trigonal Sc3In2GaN6 (space group P3m1)
functional: PET-MAD-S 1.6 (machine-learned potential)
formation energy: -1.08 eV/atom

double perovskite La2CuIrO6 (space group P2_1/c)
functional: r2SCAN meta-GGA
sizes of spin moments (with spin-orbit coupling, Cu): 0.58 μB

CaAu5/Ge(100) stack
functional: r2SCAN meta-GGA
interface energy: 0.23 J/m²

monoclinic MgAs2 (space group C2/m)
functional: r²SCAN+rVV10
volume: 20.5 Å³/atom

orthorhombic NaBa3Eu3Si6O20 (space group Ama2)
functional: r2SCAN meta-GGA
electron mass (along c): 42 m_e

hexagonal Hf4InSnN2 (space group P-6m2)
functional: r2SCAN meta-GGA
nearest neighbours (Hf–N): 2.24 Å
nearest neighbours (Hf–Sn): 3.02 Å
nearest neighbours (Hf–In): 3.08 Å

hexagonal DyMg2Cu9 (space group P6_3/mmc)
functional: r2SCAN meta-GGA
permittivity at 633 nm (ε1): -14
permittivity at 633 nm (ε2): 8.4

Ba5Ga5Sb (space group P-6m2)
functional: r2SCAN meta-GGA
states at Fermi level with spin-orbit coupling: 0.23 per eV per atom

hexagonal Co2Pd2GaSb (space group P-6m2)
functional: DFT (PBEsol)
volume: 13.8 Å³/atom

trigonal ScAl2Si2 (space group P-3m1)
functional: r2SCAN meta-GGA
elastic constant (C11): 149 GPa
elastic constant (C12): 66.1 GPa
elastic constant (C13): 54.3 GPa
elastic constant (C33): 138 GPa
elastic constant (C44): 58.3 GPa
elastic constant (C14): 13.0 GPa

orthorhombic Ca2Ga2O5 (space group Ima2)
functional: r2SCAN meta-GGA
shear modulus: 68.8 GPa
Young's modulus: 178 GPa
Poisson ratio: 0.30
density: 4.58 g/cm³
hydrostatic bulk modulus: 145 GPa
universal anisotropy index: 0.23

orthorhombic Ca5Al2Bi6 (space group Pbam)
functional: r²SCAN+rVV10
bulk modulus: 38 GPa

wolframite-type GaTaO4
functional: r²SCAN with the gap of HSE06, with independent particles
highest principal refractive index at 450 nm: 2.21

tetragonal Ca2AgAl7 (space group P4mm)
functional: r2SCAN meta-GGA
interband ε2 (0.5 eV): 34
interband ε2 (0.75 eV): 37
interband ε2 (1 eV): 34
interband ε2 (1.25 eV): 22
interband ε2 (1.5 eV): 25
interband ε2 (2 eV): 34

orthorhombic ScPd8Al2 (space group Immm)
functional: r2SCAN meta-GGA
reflectance (450 nm): 56 %
reflectance (550 nm): 53 %
reflectance (633 nm): 56 %
reflectance (650 nm): 57 %

Bi2O3 (space group R-3c)
functional: r2SCAN meta-GGA
volume: 16.2 Å³/atom
experiment: Bi2O3 (P-421c): volume 16.88 Å³/atom (diffraction)

cubic V2MnCo3Ga2 (space group Pn-3m)
functional: r2SCAN meta-GGA
log moment slope with log volume: 2.57
hydrostatic bulk modulus: 175 GPa

monolayer SnS on Au(110)
functional: r²SCAN+rVV10 with HSE06 band edges
remark: this method failed a lab check: a barrier's change between two contacts, against spectra
electron barrier: 0.936 eV
hole barrier: 1.202 eV

tetragonal SrFeF4 (space group I4/mcm)
functional: r²SCAN+U and HSE06
electronic permittivity: 2.23
ionic permittivity: 8.30
refractive index: 1.49
birefringence: 0.012
reflectance below the gap: 0.039
electronic polarisability: 6.13 Å³ per formula unit

GeO2, neutral O vacancy, rutile, charge 0
functional: CCSD(T) embedded in RPA+
remark: this method missed its lab check
formation energy (against half a free O2 molecule): 5.48 eV

K2CeU2S6 (space group C2/m)
functional: r²SCAN+rVV10
electrons per atom (filled shells, U 5f): 3.0
band centre from the Fermi level (filled shells, U 5f): -0.87 eV
electrons per atom (filled shells, S 3p): 4.7
band centre from the Fermi level (filled shells, S 3p): -3.44 eV

orthorhombic C10H4F2O2S (space group Pnma), at 1.5 GPa
functional: r²SCAN+D3(BJ)
electron effective mass: 2.26 m_e

WSTe on PtSe2
functional: r²SCAN+rVV10 with HSE06 band edges
remark: this method failed a lab check: barrier for holes
hole barrier from the lower sheet into the upper: -1.04 eV

tetragonal MoIr4Al3 (space group P4/mmm)
functional: PBEsol+DMFT
largest lasting moment of a d shell in the paramagnet: 0.472 μB
largest instantaneous moment of a d shell: 1.825 μB
mass enhancement of the quasiparticles: 1.202